DFT results

Within rev-vdW-DF2, Na8Pd4TeS7 (P1) is found to have an atomic volume of 21 Å^3/atom.

LaIrGe3 (lanthanum iridium germanide) (I4mm) was studied in r2SCAN + SOC (remark: The undoped crystal's own electrons and holes change the coefficient by 10 μV/K or more up to 10²¹ per cm³ at 300 K, up to 10²¹ at 600 K and up to 10²¹ at 900 K, and the second set's often at heavier doping and lower temperature too. Those values hang on the overlap, and on giving electrons and holes the same relaxation time. HSE06 gives these bands no gap), where its intrinsic Seebeck coefficient along the a axis at 300 K equals 0 uV/K, its intrinsic Seebeck coefficient along the a axis at 600 K equals -1 uV/K, its intrinsic Seebeck coefficient along the a axis at 900 K equals -3 uV/K, its Seebeck coefficient Sc of the undoped material at 300 K equals 6 uV/K, its Seebeck coefficient Sc of the undoped material at 600 K equals 11 uV/K and its Seebeck coefficient Sc of the undoped material at 900 K equals 16 uV/K.

Within r2SCAN+rVV10, Cs2GeSiTe4 (Fddd) is found to have a magnitude of the Ge quadrupole coupling constant of 4.81 MHz, a highest-frequency Ge NQR line of 0.784 MHz, an electric field gradient (EFG) Vzz at silicon nuclei of -0.79 ×10²¹ V/m², an asymmetry parameter of the electric field gradient at Si of 0.28, an electric field gradient (EFG) Vzz at tellurium nuclei of -35.5 ×10²¹ V/m² and an asymmetry parameter of the electric field gradient at Te of 0.98.

Within r2SCAN + SOC, the Hf-Co-Ru compound Hf4CoRu3 (Pmmm) is found to have a μ_orb of Co (spins ∥ b) of 0.066 μB and a μ_orb of Co (spins ∥ c) of 0.065 μB.

Within HISS+SOC, Cd2Si2PSb2As (C2) is found to have a mh* (harmonic average over directions) of 0.182 m₀, a highest Γ-point phonon frequency of the simulation cell of 456.6 1/cm and a Cd2Si2PAs3–Cd2Si2PSb3 mixing energy (C2 endmembers as reference) of 25.50 meV/atom.

Within vdW-DF-cx, OsOBr2 (Immm) (keeping the OsOCl2 lattice) is found to have a mean density of states in a window of roughly ±0.2 eV centred on EF of 0.250 states/eV per atom and an average Fermi velocity of 7.284 10⁵ m/s.

the Ti-Mn-Ga compound TiMn2Ga (Fm-3m) (keeping the TiRu2Ga lattice) was studied in r2SCAN-L (remark: doubtful), where its mean density of states in a window of roughly ±0.2 eV centred on EF equals 0.539 states/eV per atom, its average Fermi velocity equals 2.328 10⁵ m/s, its spin polarization near the Fermi level equals -7.89 % and its maximum local spin moment equals 2.254 μB.

Co2NiPtN (P4/mmm) was studied in r2SCAN + SOC, where its μ_orb of N (spins ∥ c) equals 0.004 μB and its μ_orb of Ni (spins ∥ [110]) equals 0.008 μB.

barium fluosilicate (Fm-3m) was studied in r²SCAN, where its atomic volume equals 20 Å^3/atom. Experimentally, BaSiF6 (R-3m) has a volume of 13.08 Å³/atom (diffraction).

Within r²SCAN, Sc2PTe (R-3m) is found to have an electric field gradient (EFG) Vzz at tellurium nuclei of 5.64 ×10²¹ V/m² and an asymmetry parameter of the electric field gradient at Te of 0.00.

Within r²SCAN, Sn3B4O9 (P2_1/c) is found to have a convex hull distance ΔE_hull of 0.0 meV/atom, a cohesive energy Ec of 5.90 eV atom⁻¹, a volumetric mass density of 4.26 g/cm^3 and a SOC-corrected formation energy of -2.137 eV atom⁻¹.

Bi4SeSTe4 (Pm) was studied in rev-vdW-DF2, where its calculated band gap Eg equals 0.5 eV.

Within r²SCAN, a (021)-oriented surface of Ta3Be2Si (tantalum beryllium silicide) (Fddd) is found to have a surface energy γ of 3.0 J/m2.

Within r²SCAN, TaMo4 (I4/mmm) is found to have an electric field gradient (EFG) Vzz at tantalum nuclei of 3.42 ×10²¹ V/m², an asymmetry parameter of the electric field gradient at Ta of 0.00, a magnitude of the Ta quadrupole coupling constant of 262 MHz and a highest-frequency Ta NQR line of 56.2 MHz.

Within PBEsol, BaHfAs2 (P63/mmc) is found to have an E_f of -1.1 eV atom⁻¹.

Within PBEsol, ZnCd3SSe2Te (P1) is found to have a polycrystalline longitudinal elastic wave velocity vl of 3.746 km s⁻¹, an aggregate shear-wave velocity VS of 1.799 km s⁻¹ and a Debye temperature derived from elastic moduli of 200.6 K.

Li2CaIrCl8 (P-1) was studied in r2SCAN+rVV10, where its Néel temperature TN equals 14 K, its magnetic ordering temperature in the mean-field approximation equals 33 K, its paramagnetic Curie–Weiss temperature equals -20 K, its magnon bandwidth equals 20 meV, its maximum spin-wave velocity equals 13 km s⁻¹ and its minimum spin-wave velocity equals 1.1 km s⁻¹.

K2Ca2PAs (P4mm) was studied in PBEsol (remark: without LO-TO splitting), where its ω_max(Γ) equals 244 1/cm.

Within r²SCAN, Sc3MoB7 (scandium molybdenum boride) (Cmcm) is found to have an abs. cross section per particle volume (small sphere in water, 400–700 nm) of 13 μm²/μm³ and an abs. cross section per particle volume (small sphere in water, 700–1350 nm) of 5.9 μm²/μm³.

Within r2SCAN+rVV10, amorphous Sb45Se55 (remark: a learned potential made the glass) is found to have a harmonic cV at 500 K of 0.251 J/g·K and a harmonic cV at 600 K of 0.252 J/g·K.

Within r2SCAN+D4, LiHTe (Ama2) is found to have a lowest zone-center optical phonon frequency (negative if imaginary) of 57.96 1/cm, an orientationally averaged electronic relative permittivity εr,∞ of 3.760 and a directionally averaged long-wavelength refractive index of 1.939.

pyrite platinum dinitride was studied in HSE06, where its calculated minimum direct band gap equals 2.933 eV and its mh* (harmonic average over directions) equals 0.288 m₀.

YMgAlSe4 (yttrium magnesium aluminum selenide) (Imma) was studied in r2SCAN+rVV10, where its electron DOS effective mass equals 0.26 m₀, its Nc at 300 K equals 3.3e+18 cm⁻³, its spacing of the two lowest CBs equals 1.33 eV, its hole mass equals 0.94 m₀, its m*_DOS,h equals 1.6 m₀ and its effective density of states in the valence band at 300 K equals 5e+19 cm⁻³.

Cs (P63/mmc) was studied in r²SCAN, where its E_f equals 0.0 eV atom⁻¹.

Within r2SCAN + SOC, electrons in Rb2Li14Pb3O14 (Immm) is found to have a maximum power factor per unit relaxation time (PF/τ) at 300 K of 3.1 ×10¹⁰ W/(m K² s), a maximum power factor per unit relaxation time (PF/τ) at 600 K of 8.4 ×10¹⁰ W/(m K² s) and a maximum power factor per unit relaxation time (PF/τ) at 900 K of 14 ×10¹⁰ W/(m K² s).

amorphous Hf-Al-Zr-O (cation ratio Hf:Al:Zr = 51:36:13) was studied in r²SCAN (remark: a learned potential made the glass), where its static relative permittivity εr equals 16.450.

Ni7PdSi8 (nickel palladium silicide) (P-1) (T = 300 K) was studied in r²SCAN (remark: metallic, and in good metals electrons carry most of the heat; the lattice part leaves out scattering by electrons, so may be too high), where its phononic part of the thermal conductivity equals 6.4 W/mK, its κL (isotopically pure) equals 6.5 W/mK, its phonon thermal conductivity κph in grains of size 100 nm equals 4.1 W/mK, its lattice thermal diffusivity (D_lat) equals 2.2 mm²/s, its isochoric heat capacity per unit volume equals 2.95 MJ/(m³ K) and its heat-capacity-weighted relative anharmonic linewidth (% of phonon frequency) equals 1.2.

Ca5Ge2As6 (Pbam) was studied in HSE06, where its calculated band gap Eg equals 0.0 eV.

N-type conduction in Zn4B6O12Te (I-43m) was studied in r2SCAN + SOC, where its thermopower at 900 K for a doping level of 1e+18 cm⁻³ equals -532 uV/K, its thermopower at 900 K for a doping level of 1e+19 cm⁻³ equals -335 uV/K and its thermopower at 900 K for a doping level of 1e+20 cm⁻³ equals -154 uV/K.

the La-Al-Sn compound LaAlSn (P-6m2) was studied in LDA, where its E_f equals -0.6 eV atom⁻¹.

Within HSE06, the point defect S_Zn in 6H-zinc monosulfide (P6_3mc) (2a site at (0, 0, 0)) is found to have a (−/2−) level relative to the valence band maximum of 2.17 eV and a (−/2−) level's depth below the conduction band minimum of 1.23 eV.

Within r²SCAN, the Ba-Pt-Ag compound Ba2PtAg2 (C2/m) is found to have an atomic volume of 31 Å^3/atom.